DFT results

* Tutton salt Rb2Ni(SeO4)2·6H2O: r2SCAN+U bulk elastic modulus 27 GPa
* barium gallium silicide (BaGa2Si4) [Cmcm], NM calculation: DFT-r2SCAN atomic volume 21.4 Å3/atom
* C4H4CuN4O6 [Pmna]: r2SCAN+rVV10 shifted to the HSE06 gap index of refraction for a-polarized light (589 nm) 1.72, RI at 589 nm (along b) 1.75, index of refraction along c at a wavelength of 589 nm 1.83
* Y6SeO12 [R-3], Y vacancy: r2SCAN with HSE06 band edges unpaired electron number in the q = +3 state 2, unpaired electron number in the q = +2 state 1, unpaired electron number in the q = +1 state 0.00, unpaired electron number in the q = 0 state 1, unpaired electron number in the q = -1 state 0.00, unpaired electron number in the q = -2 state 1
* TiAgCuFr2Te4 [C222]: HISS+SOC calculated band gap 1.85 eV
* trigonal V2ErK3O8: r2SCAN+SOC highest spin moment of any atom 2.864 μ_B, largest magnitude of the atomic orbital moment μL 0.961 μ_B
* delta-germanium disulphide, S_Ge: DFT-HSE06 (−/2−) defect level above the top of the valence band 2.43 eV, (−/2−) defect level below the bottom of the conduction band 0.93 eV
* AgGa3Sn [P21/m]: DFT-r2SCAN Im ε_inter at ħω = 0.5 eV 113, Im ε_inter at ħω = 0.75 eV 97, Im ε_inter at ħω = 1 eV 57, Im ε_inter at ħω = 1.25 eV 52, Im ε_inter at ħω = 1.5 eV 43, Im ε_inter at ħω = 2 eV 23
* Ba7Sb3O2 [I4/mmm]: r2SCAN+rVV10 atomic volume 33.9 Å3/atom
* BiO(IO3) (bismuthyl iodate) [Pca2_1], Li_i, assuming phase equilibrium with the bulk decomposition products: r2SCAN+rVV10 with HSE06 band edges (remark: further charges may be stable) formation energy at the VBM for charge state +1 -0.33 eV
* RuAl(110)/rhombohedral perovskite-type LaAlO3(11−20) interface: r2SCAN+rVV10 with HSE06 band edges n-SBH 1.51 eV
* Zr-Ni-Al compound ZrNiAl4 [Cmcm]: DFT-r2SCAN reflectance trough wavelength 660 nm, reflectance R(λ_dip) 55 %
* lead tin sulfide (Pb5SnS6) [C2/m]: DFT-HSE06 calculated lowest direct band-gap energy E_dir 0.625 eV
* calcite calcium carbonate [R-3c]: DFT (LDA) bulk elastic modulus 92 GPa [experimental value: bulk modulus = 67 GPa (powder, synchrotron X-ray diffraction to 1.75 GPa)]
* La6Ge3I5 [C2/m]: r2SCAN+rVV10 T_vis of a 10 nm film 56 %, width of the hyperbolic frequency range 0.34 eV, mean ε2 over 800–2500 nm (interband only, no Drude term) 4.3
* lutetium rhodium germanide (Lu2Rh3Ge) [R-3m]: OFR2 N(E) within ~0.2 eV of EF 0.566 states/eV per atom